Computed values

r2SCAN run on Ni15GaSi4 (P4/mmm) finished: avg. Bader vol. (Ni) = 10.5 Å^3, avg. Bader vol. (Ga) = 10.8 Å^3, avg. Bader vol. (Si) = 10.7 Å^3
r2SCAN run on Ti6CN2 (P42/mnm, #136) finished: color coordinate L* = 74, a* value = -1, b* coordinate in CIELAB colour space = 1, C* (CIELAB color) = 1
r2SCAN run on CN (Pnnm) finished: energy separation ΔE to the next valence band = 1.48 eV
PBEsol run on CsCl-type VFe finished: net magnetization = 0.39 μB/atom; vs measured: net moment = 0.41 μB/atom (roughly)